DFT results

According to r2SCAN+SOC, n-type carriers in orthorhombic barium disilicide (remark: The undoped crystal's own electrons and holes change the coefficient by 10 μV/K or more up to 10¹⁸ per cm³ at 900 K, and the second set's often at heavier doping and lower temperature too. Those values hang on the gap, and on giving electrons and holes the same relaxation time. r2SCAN usually makes a gap too narrow. HSE06 gives these bands a gap of 1.28 eV) has a thermoelectric power (TEP) at 600 K with doping of 1e+18 per cubic centimetre of -678 uV/K, a thermoelectric power (TEP) at 600 K with doping of 1e+19 per cubic centimetre of -481 uV/K, a thermoelectric power (TEP) at 600 K with doping of 1e+20 per cubic centimetre of -292 uV/K and a thermoelectric power (TEP) at 600 K with doping of 1e+21 per cubic centimetre of -132 uV/K.

At the r2SCAN+rVV10 with HSE06 band edges level, hexagonal tungsten disulfide (0001) with a tetragonal Cu$_2$CdSiTe$_4$(103) overlayer shows a barrier height for holes going from the film to the substrate of 0.666 eV and a barrier height for electrons going from the substrate to the film of 0.302 eV.

According to r2SCAN meta-GGA, HfTiSbP (P$\bar{3}$m1, #164) has a reflectance dip wavelength of 520 nm and a reflectivity at the dip wavelength of 43 %.

At the HSE06 hybrid DFT level, Y$_2$HfZrSb$_2$ (Immm, #71) shows a volume of 25 Å^3/atom.

According to r2SCAN meta-GGA, Ba2SrAg (Cmcm) has a density of states at the Fermi energy of 0.99 per eV per atom.

According to r2SCAN meta-GGA, CdPtF$_6$ (R$\bar{3}$, #148) has a volume of 14 Å^3/atom. When CdPtF6 (R-3) is measured, the volume is 13.82 Å³/atom (diffraction).

According to r2SCAN+rVV10, tetragonal InGaP$_2$(001) [zincblende (100)] on emplectite BiCuS$_2$(001) has an ideal work of separation of 0.766 J/m2, a minimum interfacial distance of 2.22 Å and an interface dipole of -0.108 eV.

At the HSE06 hybrid DFT level, C15H17FN2O5 (P21) shows a theoretical smallest direct gap of 3.69 eV and a theoretical E$_g$^SOC of 3.69 eV.